Formula; Space group; Case; Theory; Remark; Result; measured
BeHgGeSe4; I-4, #82; In-on-Ge substitution (InGe), 1 of 5 replaced; HSE06; doubtful: it includes the strain energy of another functional's geometry; substitution energy 0.66 eV; -
AuRhSnSe3; Cmcm, #63; -; r2SCAN; -; "average QTAIM charge of Au -0.20 e; average QTAIM charge of Rh 0.36 e; average QTAIM charge of Sn 1.04 e; average QTAIM charge of Se -0.40 e"; -
pyrite-type ruthenium disulfide; -; -; r2SCAN+SOC; The undoped crystal's own electrons and holes change the coefficient by 10 μV/K or more up to 10¹⁸ per cm³ at 600 K and up to 10¹⁹ at 900 K, and the second set's often at heavier doping and lower temperature too. Those values, of which some even have their sign reversed, hang on the gap, and on giving electrons and holes the same relaxation time. r2SCAN usually makes a gap too narrow. HSE06 gives these bands a gap of 1.72 eV; "undoped Seebeck coefficient at 600 K in the density-of-states scattering model -671 uV/K; undoped Seebeck coefficient at 900 K in the density-of-states scattering model -427 uV/K"; -
Dy3CuO; Cmcm, #63; -; r2SCAN; -; "electrical resistivity of a square nanowire 8 nm wide at room temperature (r2SCAN, with any SOC correction) 64.6 μΩ cm; Drude relaxation time at room temperature (r2SCAN, with any spin-orbit correction) 9.6 fs; electrical resistivity due to phonon scattering at 77 K in the Ziman approximation, using r2SCAN with any correction for spin-orbit interaction 12.36 μΩ cm; plasma energy ħω_p (r2SCAN) 2.78 eV; d ln ρ_e-ph/dT at room temperature (r2SCAN, SOC-corrected where applicable) 0.354 % per K; maximum-to-minimum directional resistivity ratio from r2SCAN with any spin-orbit coupling correction 2.36"; -
CuGaTeS; Cc; temperature: 300, mass of: Ga, mass: 27.0; Boltzmann equation in r2SCAN, with Ga's mass set to 27; -; "orientation-averaged phonon thermal conductivity at room temperature from the Boltzmann transport equation using r²SCAN and a modified mass for one element 7.02 W m⁻¹ K⁻¹; largest eigenvalue of κ_lat (r2SCAN, phonon BTE, T = 300 K, one element's mass altered) 7.99 W m⁻¹ K⁻¹; lowest directional κ_L at room temperature (r2SCAN, phonon BTE, mass of one element altered) 5.96 W m⁻¹ K⁻¹; lattice thermal conductivity anisotropy κ_max/κ_min at room temperature with one element's mass changed (BTE, r2SCAN) 1.34; isotopically pure average lattice thermal conductivity at room temperature (r2SCAN, BTE, one element's mass changed) 7.11 W m⁻¹ K⁻¹; mean relative phonon linewidth at room temperature (BTE, r2SCAN, one element's mass changed) 2.01 %"; -
B2 FeRh; Pm-3m; -; the RPA on the volume (on r2SCAN's orbitals); -; volume in the random-phase approximation 13.54 Å3/atom; volume = 13.41 Å³/atom (diffraction)
Ba2In3Al5; P-4m2; -; r2SCAN; -; ρλ product along the least favorable axis 131 ×10⁻¹⁶ Ω m²; -
Zr4AgCu; P4/mmm; -; LDA; doubtful: it includes the strain energy of another functional's geometry; formation energy -0.11 eV per atom; -
La8SiAs5; I-4, #82; -; r2SCAN+rVV10; -; "average QTAIM charge of La 1.35 e; average QTAIM charge of Si -1.90 e; average QTAIM charge of As -1.78 e"; -
LiHgI3; Cmc2_1, #36; -; r2SCAN+rVV10; -; bulk modulus B 15 GPa; -
Rh2FeSn; I4/mmm; (101) surface, ending in half a plane of Fe over Rh; r2SCAN; -; work function Φ 3.96 eV; -
Fe2RuB3; R32, #155; -; HSE06; -; atomic volume 8.6 Å3/atom; -
B2 ScRh; -; -; r2SCAN; -; "Drude plasma frequency 4.5 eV; Fermi-surface rms of the electron group velocity 0.70 ×10⁶ m/s; Allen–Dynes logarithmically averaged phonon energy 18 meV; λ-weighted rms phonon frequency √⟨ω²⟩ 23 meV; EPC constant λ × second moment of the phonon energy ⟨ω²⟩ 34 meV²; λ-weighted median phonon energy 20 meV"; -
Ca3(BO3)P; P6_3/mmc, #194; -; r2SCAN+rVV10; -; atomic volume 16.2 Å3/atom; -
MgCrAs2O7; P2_1/c, #14; -; r2SCAN+U; -; "maximum spin moment within an atomic sphere 3.08 μB; average spin splitting within 1 eV below the valence band maximum 0.002 eV; average spin splitting within 1 eV above the conduction band minimum 0.031 eV; energy of the most stable non-altermagnetic spin configuration with respect to the most stable altermagnetic one -0.1 meV per magnetic atom"; -
trichromium silicide (Cr3Si); Pm-3n, #223; -3% (111) biaxial strain; r2SCAN; -; "near-Fermi-level density of states (DOS, window half-width ≈ 0.2 eV) 0.621 states/eV per atom; average in-plane stress (σ_xx + σ_yy)/2 (tensile > 0) -17.82 GPa"; -
Cr4InGeC2; P-6m2; -; MS0; -; near-Fermi-level density of states (DOS, window half-width ≈ 0.4 eV) 0.772 states/eV per atom; -
CsW3Cl9; P-3, #147; -; r2SCAN+U+rVV10; -; net magnetization 0.00 μB/atom; -
UCu4Si2; Pnnm, #58; -; r2SCAN; 36% if the elements aren't told apart; Wulff area fraction of the main facet family 23 %; -
δ-molybdenum mononitride; P6_3mc, #186; -; HSEsol; -; near-Fermi-level density of states (DOS, window half-width ≈ 0.4 eV) 0.262 states/eV per atom; -
Na4BaSi2Se6; C2, #5; -; r2SCAN+rVV10; -; atomic volume 26.0 Å3/atom; -
Co4NiPt3; Cm, #8; -; MACE-MPA-0 (machine-learned potential); -; bulk modulus B 224 GPa; -
Sr6BiFe(BO3)6; R-3, #148; absolute temperature 300 K; r2SCAN+U; -; "third- to second-order force ratio F_3/F_2 in percent at classical thermal displacements 14; Γ_4ph as a percentage of Γ_total for heat-carrying phonons 14; coherence contribution to lattice thermal conductivity in percent 33"; -
CuAu-ordered InGaP2; -; -; an optimally tuned hybrid with spin-orbit coupling; -; calculated band-gap energy 1.73 eV; Ga0.5In0.5P (alloy, F-43m): band gap = 1.85 eV (direct)
Sn4Te4SSe3; Cm; -; rVV10; -; near-Fermi-level density of states (DOS, window half-width ≈ 0.4 eV) 0.544 states/eV per atom; -
SrZnCr(PO4)2; P-1, #2; -; HSE06; -; largest sphere-integrated Cr moment magnitude 3.08 μB; -
YGe2; Cmmm, #65; -; r2SCAN; -; "spectral width of the indefinite-permittivity range 0.00 eV; mean interband ε″ (800–2500 nm) 45"; -
HfCrP; P-62m, #189; -; r2SCAN; -; formation energy -0.90 eV per atom; -
Ca2Ga3; Immm; -; HISS; -; calculated band-gap energy 0.00 eV; -
RbLiHfS3; Cmcm, #63; H at an interstitial site (H(i)); the study of a defect (r2SCAN, against HSE06's band edges); -; "defect formation energy of interstitial hydrogen in the +1 charge state for E_F at the top of the valence band -0.11 eV; ΔE_f of the defect at midgap under optimal growth conditions for its formation 1.15 eV"; -
Pb2Cu3O2(NO3)2(SeO3)2; Cmc2_1, #36; -; r2SCAN+rVV10; -; "average on-site harmonic force constant for lead 102 N/m; average on-site harmonic force constant for copper 232 N/m; average on-site harmonic force constant for nitrogen 900 N/m; average on-site harmonic force constant for selenium 541 N/m; average on-site harmonic force constant for oxygen 287 N/m"; -
Na6Sn2S7; C2/c, #15; -; r2SCAN; -; "band-gap shift per unit pressure 28.8 meV/GPa; calculated dE_g/d ln V -0.70 eV; calculated rate of change of the minimum vertical gap with the natural logarithm of volume -0.70 eV; inverse volume compressibility 24.4 GPa"; -